First-principles data

compound, symmetry, system, theory, remark, result, experiment
UFe2B6, Immm, -, r2SCAN, -, V/N 9 Å³ per atom, -
YScTa2O8, P2, -, LDA, -, bulk elastic modulus 86 GPa, -
indium mononitride, -, under uniaxial strain of -1% in the [0001] direction, PBEsol on HSE06 bands with spin–orbit coupling, -, "orientation-averaged mobility of holes at 300 K 50.08 cm2/V·s; longitudinal hole mobility μh (along the stress, T = 300 K) 49.30 cm2/V·s; μp (⊥ stress, avg., 300 K) 50.46 cm2/V·s", "unstrained InN (wurtzite, P63mc): hole mobility 30 cm²/(V s) (300 K)"
Pd3PbBiS2, R-3m, -, r2SCAN, -, density 8.90 g/cm³; energy relative to the most stable decomposition products 25 meV atom⁻¹; Fermi-level density of states 0.36 per eV per atom, -
Sr2PdH4, Pnma, "temperature: 600, bands: hse06, doping: 20", "Boltzmann transport at a constant relaxation time (r²SCAN's bands fitted to HSE06's, with spin-orbit coupling)", -, "p-type Seebeck coefficient S (CRTA, p = 10²⁰ cm⁻³, T = 600 K) 255 μV K⁻¹; inertial (conductivity) effective mass at 600 K with 10²⁰ holes/cm³ 1.26 m0; Nv*K* for holes (p = 10²⁰ cm⁻³, T = 600 K) 1.5; peak thermoelectric power factor (PF) for holes at 600 K with a constant relaxation time of 10 fs 18.4 μW/(cm K²); doping-optimized p-type power factor along the most favorable axis at 600 K for a 10 fs scattering time 25.0 μW/(cm K²); ratio of the maximum p-type power factor along the best axis to the worst-axis power factor at the same carrier concentration and 600 K 2.2", -
TmAsS, Pnma, -, r2SCAN, -, density 7.67 g/cm³; energy relative to the most stable decomposition products -33 meV atom⁻¹; Fermi-level density of states 0.01 per eV per atom, -
RuAs2O6, P-31m, -, r2SCAN, -, "calculated smallest direct band-gap energy Eg,dir 0.83 eV", -
BaPbCl4, Pmc2_1, -, HSE06, -, "calculated smallest direct band-gap energy Eg,dir 4.91 eV; calculated Eg (with SOC) 4.16 eV", -
Zr2(CN2)N2, P-3m1, -, r²SCAN+rVV10, -, bulk elastic modulus 174 GPa, -
dirubidium tungstate, C2/m, -, "r²SCAN, of the electrons alone, at long wavelengths", -, index of refraction (n) 1.594; double refraction 0.011, -
Ra2LuSbO6, Fm-3m, -, "r²SCAN, averaged at 300 K", -, average hole effective mass 2.89 m0, -
NbMoSe4, Pmma, "freestanding sheet, 2 monolayers", r²SCAN+D3(BJ)-ATM, -, cleaving energy 0.4 J/m^2, -
WRuGe2, Fm-3m, -, r2SCAN, -, V/N 14 Å³ per atom, -
NiAl2GeO6, R3, -, r2SCAN, the magnetic order is undecided, net magnetization 0.0 μB/atom, -
TaVCo2As2, Pmn2_1, -, r2SCAN, -, net magnetization 0.0 μB/atom, -
wulfenite (lead molybdenum oxide), -, -, HSEsol, -, net magnetization 0.0 μB/atom, -
barium nickel tungstate, Fm-3m, -, r²SCAN+U, -, formation energy from the elements -2.6 eV/atom, -
C15 LaPt2, -, -, r2SCAN, -, EPC constant λ 0.210; electronic mean free path ℓ at 300 K 10.01 nm, -
MgNiO2, C2/m, -, r2SCAN, -, largest local moment 1.60 μ_B; saturation magnetization 0.21 T; energetic preference for ferromagnetism over the lowest-lying alternative ordering -129.3 meV per magnetic atom, -
antifluorite dilithium telluride, -, -, r2SCAN, -, formation energy from the elements -1.2 eV/atom, formation enthalpy -85 kcal/mol (298 K)
Ta3SnH2, P4_2/mmc, -, r2SCAN, -, highest Γ-point phonon frequency without LO–TO splitting 1595 cm^-1; min. optical phonon freq. 70 cm^-1; in-phase vibration frequency of H and its periodic replicas 1315 cm^-1, -
NiCr2S4, Fd-3m, -, r2SCAN, -, density 4.11 g/cm³; E_coh per atom 4.24 eV/atom; Fermi-level density of states 0.62 per eV per atom, -
molybdic anhydride, P6_3, -, r2SCAN, -, V/N 15 Å³ per atom, MoO3 (Pnma): volume 12.69 Å³/atom (diffraction)
GdAgAu, I4mm, -, r2SCAN, -, density 11.88 g/cm³; E_coh per atom 4.02 eV/atom; Fermi-level density of states 0.36 per eV per atom, -
Ba3LaAs2, C2/m, -, PBEsol, -, unit-cell parameter a 6.791 angstrom; lattice parameter b 17.44 angstrom; unit-cell edge length c 4.657 angstrom, -
Cs2PbZnF6, P4mm, -, PBE0, -, "calculated smallest direct band-gap energy Eg,dir 5.85 eV; density 5.61 g/cm³; energy relative to the most stable decomposition products 52 meV atom⁻¹", -
SrBe2As2, P-3m1, "temperature: 300, grain: 50", Boltzmann equation in r²SCAN+rVV10, -, "BTE-calculated mean phonon thermal conductivity κph at 300 K using the r²SCAN functional 21.98 W/m-K; lowest principal lattice thermal conductivity at 300 K from the phonon Boltzmann equation with r2SCAN force constants 15.05 W/m-K; r2SCAN Boltzmann-transport lattice thermal conductivity anisotropy (highest/lowest direction) at 300 K 1.69; average frequency-normalised phonon linewidth at 300 K (Boltzmann transport, r2SCAN) 0.7 %; wave-like tunneling fraction of the lattice thermal conductivity at 300 K from the Boltzmann transport equation with r2SCAN 0.0 %; lattice thermal conductivity at 300 K for a grain size of 50 nm (dispersion-corrected r2SCAN) 10.60 W/m-K", -
Pt4Ge, Cmmm, -, PBEsol, -, formation energy from the elements -0.2 eV/atom, -
LiAl(CN2)2, C2/m, -, r2SCAN, -, formation energy from the elements -0.6 eV/atom, -
BaSbS2I, Cmcm, -, HSE06, -, "calculated smallest direct band-gap energy Eg,dir 1.95 eV", -
LaYS2, R-3m, -, r2SCAN, -, net magnetization 0.0 μB/atom, -
Lu2HgF6, Fm-3m, -, r2SCAN, -, density 6.83 g/cm³; E_coh per atom 5.35 eV/atom, -